{"compound": "carbon disulfide", "space_group": "R-3c, no. 167", "system": "at p = 4 GPa", "method": "r²SCAN+D3(BJ)", "remark": "without LO-TO splitting", "ω_max(Γ) [cm⁻¹]": 1600, "expt.": "CS2 (Cmce) at ambient pressure: highest zone-centre phonon 1530 cm⁻¹ (ATR infrared)"}